Task: estimate the DFT-HSE06 result for K3YP2O8 (P-3m1).
Answer: calculated bandgap energy 6.74 eV

Task: estimate the HSEsol result for ordered Hf0.5Zr0.5SiO4 (I-4) ((001) in-plane biaxial strain of +1.2%).
Answer: calculated minimum direct energy gap 6.115 eV

Task: estimate the DFT-r2SCAN result for In2Li2SiSe6 (Cc).
Answer: lattice parameter a 12.759 Å, lattice parameter b 7.454 Å, c lattice constant 12.703 Å and β 109.70 deg
In the lab, In2Li2SiSe6 (Cc) shows a = 12.621, b = 7.379, c = 12.58 Å (single crystal, 296 K, single-crystal diffraction, on the paper's own axes).

Q: What does DFT-HSE06 give for Rb4HCl2Br (P2/m)?
A: The calculated bandgap energy is 4.44 eV.

Q: What does DFT-r2SCAN give for Zr3PdZn8 (R3m)?
A: The mean net atomic charge of Zr from Bader analysis is 1.25 e, the mean net atomic charge of Pd from Bader analysis is -0.71 e and the mean net atomic charge of Zn from Bader analysis is -0.38 e.

Q: What does r2SCAN+rVV10 give for C10H18P2Sn (C2/c)?
A: The energy above hull (E_hull) is 134 meV atom⁻¹, the cohesive energy (E_coh) is 4.24 eV atom⁻¹, the D_calc is 1.75 g/cm3 and the energy of formation including the spin-orbit interaction is -0.059 eV atom⁻¹.

Task: estimate the HSE06 + SOC result for holes in SrGeF6 (Fm-3m) (remark: The holes are so heavy that they may hop rather than move in bands, which the calculation assumes).
Answer: (PF/τ)_max (300 K) 20 ×10¹⁰ W/(m K² s), (PF/τ)_max (600 K) 20 ×10¹⁰ W/(m K² s) and (PF/τ)_max (900 K) 17 ×10¹⁰ W/(m K² s)

Task: estimate the a learned potential, on slabs that it relaxed and DFT didn't result for Ta3Al5La2Sr6O24 (R-3m).
Answer: average surface energy of the equilibrium crystal shape from slabs relaxed with a machine-learned potential rather than DFT 1.73 J/m², area fraction of the dominant facet family in the Wulff shape (MLIP-relaxed slabs, no DFT relaxation) 30 %, flatness of the Wulff construction from slabs optimized with a machine-learned interatomic potential and not with DFT 1, Wulff shape elongation (MLIP-relaxed slabs, no DFT relaxation) 1.17 and Wulff shape sphericity (MLIP-relaxed slabs, no DFT relaxation) 0.95

Task: estimate the DFT-HSE06 result for the P 2p3/2 core level of PNF2 (Cmc21).
Answer: core-electron binding energy (CEBE) measured from the VB top 131.58 eV

Q: What does DFT-r2SCAN give for a nearest-neighbor Zn(Al)–V(Al) pair in wurtzite AlN (remark: Zn_Al–v_Al(-4) may not be converged; Zn_Al–v_Al can rearrange into a lower defect; v_Al can rearrange into a lower defect)?
A: The E_b (Zn(Al)[−1] + V(Al)[−3] → (Zn(Al)–V(Al))[−4], positive means attraction) is -1.45 eV.

Q: What does DFT-r2SCAN give for La3Rh2Ga9 intermetallic (Immm)?
A: The abs. cross section per particle volume (small sphere in water, 400–700 nm) is 13 μm²/μm³ and the abs. cross section per particle volume (small sphere in water, 700–1350 nm) is 3.5 μm²/μm³.

Q: What does r2SCAN+rVV10 give for Au2SrSiTe4 (I222)?
A: The electron effective mass along b is 0.30 m_0, the m_e* along a is 0.37 m_0 and the electron effective mass along c is 0.41 m_0.